DFT (r2SCAN) gives a randomly mixed alloy of LaSc$_{0.625}$Lu$_{0.375}$O$_3$ in Pnma a cell volume per atom of 13.8 Å3/atom.

r2SCAN+D3(BJ) gives C17H15NO4 in P1 (at 3 GPa) (remark: doubtful: the cell isn't fully relaxed) a cell volume per atom of 8.1 Å3/atom. In experiments on C17H15NO4 (P1) at ambient pressure, the volume is 10.02 Å³/atom (293 K, diffraction).

r2SCAN+U+rVV10 predicts that Mg$_5$VI$_{12}$ (magnesium vanadium iodide) in C2/m has a cell volume per atom of 34.0 Å3/atom.

DFT (r2SCAN) gives Mg2CdZnSe4 in Amm2 a cell volume per atom of 26.0 Å3/atom.